First-principles data

Calculations on Ba2YCu5S6 (space group C2/m) with r2SCAN + SOC (remark: The undoped crystal's own electrons and holes change the coefficient by 10 μV/K or more up to 10¹⁸ per cm³ at 900 K, and the second set's often at heavier doping and lower temperature too. Those values hang on the gap, and on giving electrons and holes the same relaxation time. r2SCAN usually makes a gap too narrow. HSE06 gives these bands a gap of 1.83 eV) yield a 600 K conductivity-to-relaxation-time ratio (undoped) of 0.00017 ×10¹⁸ per Ω m s and a 900 K conductivity-to-relaxation-time ratio (undoped) of 0.010 ×10¹⁸ per Ω m s.
With r2SCAN+U, we obtain for MnGa2AsO8 (space group Cmmm) a Mn-site V_zz of 4.93 ×10²¹ V/m², a Mn quadrupolar asymmetry parameter η_Q of 0.92, a magnitude of C_Q(Mn) of 39.3 MHz, a frequency of the uppermost Mn NQR line of 10.5 MHz, a Ga-site V_zz of 5.80 ×10²¹ V/m² and a Ga quadrupolar asymmetry parameter η_Q of 0.22.
With HSE06 + SOC, we obtain for the AlAs1−xPx (x = 0.3125)/AlAs1−xPx (x = 0.4375) interface, pseudomorphic on Al0.9375Ga0.0625P(110) a CBM of the second layer relative to the first layer of 0.004 eV, a VBM of the first layer relative to the second layer of 0.097 eV, a calculated band gap E_g of the first layer of 1.649 eV and a calculated band gap E_g of the second layer of 1.751 eV.
Calculations on Ba6BiB3S12 (space group P21/c) with optB88-vdW yield a volume of 25.6 Å^3/atom. Experiment gives it a volume of 25.68 Å³/atom (293 K, diffraction).
Calculations on the (10-10) Sc3IrRh2Sn3 surface (space group P-62m) (t_film = 19.2 Å) with r2SCAN+SOC yield a workfunction of 4.05 eV.
With HSE06 hybrid DFT, we obtain for Ti2Ru3IrAl2 (space group P4/mmm) a D(E) averaged from about 0.4 eV below to about 0.4 eV above E_F of 0.229 states/eV per atom.
Calculations on Pb2CdSnTe4 (space group R3m) with r2SCAN meta-GGA yield a volume of 32.5 Å^3/atom.
With r2SCAN meta-GGA, we obtain for Co5Ni (space group P4/mmm) a net magnetization of 1.67 Bohr magnetons per atom.
With r2SCAN meta-GGA, we obtain for PdVS2 (space group R-3m) a maximum ρλ over the transport axes of 40.7 ×10⁻¹⁶ Ω m².
Calculations on BaAuSe2 (space group P4mm) with r2SCAN+rVV10 yield an average QTAIM atomic volume of Ba of 26.6 Å³, an average QTAIM atomic volume of Au of 27.3 Å³ and an average QTAIM atomic volume of Se of 29.8 Å³.
Calculations on free holes in δ′-SrSiO3 (space group P21/c) with r2SCAN + SOC (remark: The holes are so heavy that they may hop rather than move in bands, which the calculation assumes) yield a Seebeck coefficient at 300 K and a carrier concentration of 1e+18 cm⁻³ of 754 uV/K, a Seebeck coefficient at 300 K and a carrier concentration of 1e+19 cm⁻³ of 555 uV/K, a Seebeck coefficient at 300 K and a carrier concentration of 1e+20 cm⁻³ of 357 uV/K and a Seebeck coefficient at 300 K and a carrier concentration of 1e+21 cm⁻³ of 155 uV/K.
Calculations on Pnma GeS(001) on I-42d CuGaS2(110) with r2SCAN+rVV10 yield a work of separation of 0.458 J/m2, a closest atomic contact across the interface of 2.46 angstrom and a potential step due to the interface dipole of -0.725 eV.
With r2SCAN meta-GGA, we obtain for CuAl2Si2O7F2 (space group Pnma) (evaluated at temperature T = 600 K) a 50% quantile of the κ_L-weighted phonon frequency distribution for a 100 nm grain size of 97 cm-1 and a 90% quantile of the κ_L-weighted phonon frequency distribution for a 100 nm grain size of 336 cm-1.
With r2SCAN meta-GGA, we obtain for Gd3ReO7 (space group Cmcm) (remark: has imaginary modes; without LO-TO splitting) a highest phonon wavenumber at q = 0 (without LO–TO splitting) of 811 cm-1.
Calculations on a-Si0.37Al0.33La0.3O1.69 with r2SCAN+rVV10 (remark: a learned potential made the glass) yield a density (d) of 3.974 g cm⁻³, an E-modulus of 82.085 GPa, an average cation CN of 5.013, an average bond length of 2.057 angstrom and a formation energy per atom of -3.315 eV/atom.
Calculations on Ca2AgSi (space group R3m) with r2SCAN+rVV10 yield an Ag-site V_zz of 18.9 ×10²¹ V/m², an Ag quadrupolar asymmetry parameter η_Q of 0.00, a Si-site V_zz of 1.23 ×10²¹ V/m² and a Si quadrupolar asymmetry parameter η_Q of 0.00.
With r2SCAN meta-GGA, we obtain for Ti2Ge (space group P-62m) a theoretical density of 5.73 g cm⁻³, a formation energy with respect to competing phases of -4 meV/atom, a cohesive energy of 5.08 eV/atom and a density of states at the Fermi level of 0.55 per eV per atom.
Calculations on K5AgO2Se (space group P4/mmm) (+1% uniaxial strain along [001]) with HSE06 hybrid DFT yield an electron effective mass of 0.57 m0.
With r2SCAN meta-GGA, we obtain for Sc6Rh5Ag (space group Immm) an average Bader charge of Sc of 1.57 e, an average Bader charge of Rh of -1.66 e and an average Bader charge of Ag of -1.11 e.
With r2SCAN+rVV10, we obtain for CaBiInBr6 (space group P-31c) an average Bader charge of Ca of 1.56 e, an average Bader charge of Bi of 1.53 e, an average Bader charge of In of 0.79 e and an average Bader charge of Br of -0.65 e.
Calculations on Sc4N (space group R-3m) with r2SCAN meta-GGA yield a volume of 19.4 Å^3/atom.
With PBE+D3, we obtain for Ba2V4Te3O18 (space group C2/c) a volume of 15.1 Å^3/atom. Experiment gives it a volume of 15.09 Å³/atom (293 K, diffraction).
Calculations on Ti13Fe3 (space group Amm2) with vdW-DF2 (remark: doubtful: it includes the strain energy of another functional's geometry) yield a ΔE_f of -0.05 eV/atom.
Calculations on C49-TiSi2 on Si(001), with segregated Mg with r2SCAN meta-GGA yield an interfacial energy per unit area (γ_int) of 1.58 J/m2.